{"compound": "ordered Sn0.5Ge0.5O2", "space_group": "Pmmm, orthorhombic", "method": "DD-r2SCANH", "calculated minimum direct band gap [eV]": 3.917}
{"compound": "WO2(SO4)", "space_group": "P21/c", "method": "HSE06+D3", "calculated lowest direct bandgap [eV]": 3.25, "calculated E_g (with SOC) [eV]": 3.19, "mass per unit volume [g/cm³]": 5.17, "energy above the convex hull of competing phases [meV/atom]": 26}
{"compound": "TiMgN2", "space_group": "I-42d, tetragonal", "system": "temperature: 300", "method": "r2SCAN+rVV10", "LTC in the direction of easiest heat flow at room temperature from the phonon Boltzmann equation at the r2SCAN level [W/mK]": 68.30, "mean κ_lat at room temperature with no phonon–isotope scattering (r2SCAN phonon BTE) [W/mK]": 67.98, "4ph scattering rate Γ_4ph normalised by the total rate for heat-carrying modes at room temperature (BTE with r2SCAN force constants) [%]": 2.5, "phonon mean free path at 50% cumulative lattice thermal conductivity at room temperature (BTE, r2SCAN) [nm]": 86.6, "aa component of the lattice thermal conductivity tensor at room temperature (BTE with r2SCAN force constants) [W/mK]": 60.15, "b-axis κ_l at room temperature obtained by solving the BTE with the r²SCAN functional [W/mK]": 60.15}
{"compound": "MnZnMg6O8", "space_group": "P4/mmm, tetragonal", "system": "calculated at 300 K", "method": "r2SCAN+U", "50% thermal conductivity accumulation frequency at 100 nm grain size [cm-1]": 147, "90% thermal conductivity accumulation frequency at 100 nm grain size [cm-1]": 369}
{"compound": "AlCaSiN3", "space_group": "P21, monoclinic", "method": "hybrid DFT (HSE06)", "calculated band-gap energy [eV]": 4.74, "experiment": "AlCaSiN3 (alloy, Cmc21): band gap = 5.0 eV"}
{"compound": "rhombohedral AlLaO3", "system": "(F(O) + F(O)) complex", "method": "hybrid DFT (HSE06)", "complex binding energy (F(O)^1+ + F(O)^1+ → (F(O)-F(O))^2+, energy cost of separating the pair) [eV]": -0.20}
{"compound": "Zn2Cu9", "space_group": "C2/m, monoclinic", "method": "MACE-MPA-0 (machine-learned potential)", "heat of formation [eV atom⁻¹]": -0.05}
{"compound": "ZnGeF6 (01-12) surface", "space_group": "R-3, rhombohedral", "system": "terminated by F over 2 F", "method": "DFT (r2SCAN)", "filled surface-state position with respect to the VB maximum [eV]": 0.35, "half the trace of the surface stress tensor (tensile positive) [N/m]": 0.5}
{"compound": "In2Cd2Zn3S8", "space_group": "F222, orthorhombic", "system": "(001) biaxial strain, ε = -2.4%", "method": "PET-OMat-S+D3(BJ) (machine-learned potential)", "remark": "without LO-TO splitting", "top zone-centre optical mode [cm-1]": 337}
{"compound": "film of crystalline Mo3Pt on a-ZrO2, with 4.5 O/nm² at the interface", "method": "r2SCAN with HSE06 band edges", "remark": "a learned potential made the glass; doubtful", "Schottky barrier Φ_p [eV]": 3.328}
{"compound": "CaAl2Si2-type Mg2BaAs2 (11-20) surface", "space_group": "P-3m1, trigonal", "system": "thickness t = 8.9 Å", "method": "DFT-PBEsol", "surface formation energy [J/m2]": 0.74}
{"compound": "BeCu2TiTe4", "space_group": "I-4", "method": "DFT-PBEsol", "heat of formation [eV atom⁻¹]": -0.22}